Calculated properties

Ti2CS (space group P63/mmc) (at 5 GPa) was studied in PET-OMat-S (machine-learned potential), where its mean atomic volume equals 12 Å^3/atom. As measured, Ti2CS (P63/mmc) at ambient pressure has a volume of 12.49 Å³/atom (diffraction).

Ni<sub>2</sub>LiTeO<sub>6</sub> (space group R3) was studied in DFT-r2SCAN, where its largest atomic magnetic moment equals 1.62 Bohr magnetons, its magnetic polarization J equals 0.00 T and its energy gain of the FM state over the most stable alternative spin configuration equals -4 meV per magnetic atom.

Within DFT-r2SCAN, Zn(HCO2)2 (space group P21/c) is found to have a theoretical band-gap energy of 4.9 eV.

barium orthosilicate (space group I-42m) was studied in DFT-HSE06, where its net magnetization equals 0.0 Bohr magnetons per atom.

copper(I) iodide (space group P3m1) was studied in r2SCAN+rVV10, where its crystal density equals 5.95 g/cm³, its ΔE vs. competing phases equals 52 meV/atom and its atomisation energy per atom equals 2.93 eV atom⁻¹. Experimentally, CuI (F-43m) has a cohesive energy of 2.66 eV per atom (heats of formation). Experimentally, CuI (phase not stated) has a density of 5.67 g/cm³ (cubic crystals).

TaSeS<sub>3</sub> (space group P-1) was studied in DFT-HSE06, where its theoretical min. direct gap equals 1.29 eV.

VNbF<sub>7</sub> (space group R3) was studied in r2SCAN+U, where its crystal density equals 3.85 g/cm³.

Within GFN1-xTB (tight binding), GeC (space group R-3m) (+2.4% uniaxial strain along [0001], other dimensions held) is found to have a harmonic mean of the directional hole effective masses of 0.216 m₀, a strain energy per atom of 7.657 meV/atom and a uniaxial stress (tension positive) of 7.581 GPa.

Within DFT-r2SCAN, lithium iron silicate (space group Pmn2<sub>1</sub>) is found to have a largest atomic magnetic moment of 3.26 Bohr magnetons, a magnetic polarization J of 0.00 T and an energy gain of the FM state over the most stable alternative spin configuration of -6 meV per magnetic atom.

MgPb<sub>2</sub>TeO<sub>6</sub> (space group R3) was studied in DFT-r2SCAN (remark: without LO-TO splitting), where its ω<sub>max</sub>(Γ) equals 747 1/cm. Experimentally, MgPb2TeO6 (Fm-3m) has a highest zone-centre phonon of 761 cm⁻¹ (powder, Raman).

Within DFT-r2SCAN, Ti3ZnAl (space group I4mm) (remark: the magnetic order is undecided) is found to have a largest atomic magnetic moment of 0.76 Bohr magnetons, a magnetic polarization J of 0.13 T and an unsigned degree of spin polarisation at E<sub>F</sub> of 30 %.

Within PBEsol+DMFT at 1200 K with a fixed double counting, paramagnetic, PdIrCo<sub>6</sub> (space group Fm-3m) (double counting: fixed, kelvin: 1200) is found to have a DMFT-calculated electronic gap of the paramagnet of 0.0 eV, a DMFT mass enhancement of 2.1, a Sommerfeld coefficient γ per formula unit from DMFT of 106.3 mJ/(mol K²), a largest persistent on-site moment along one axis in the paramagnetic DMFT solution of 1.1 Bohr magnetons and a largest single-axis instantaneous local moment from dynamical mean-field theory of 1.69 Bohr magnetons.

rutile tin dioxide (external pressure of 6 GPa) was studied in PET-OMAD-S (machine-learned potential), where its lowest ω<sub>opt</sub>(Γ) (< 0 if imaginary) equals -30.31 1/cm.

Within DFT-r2SCAN, TcReMo<sub>2</sub> (space group Ama2) is found to have a formation energy from the elements of 0.0 eV atom⁻¹.

BiBaO<sub>2</sub>Cl (space group Cmcm) was studied in HSE06+D3, where its mean atomic volume equals 21 Å^3/atom.

Within r2SCAN+rVV10, SnSr<sub>2</sub>I<sub>6</sub> (space group P-3m1) is found to have a net magnetization of 0.0 Bohr magnetons per atom.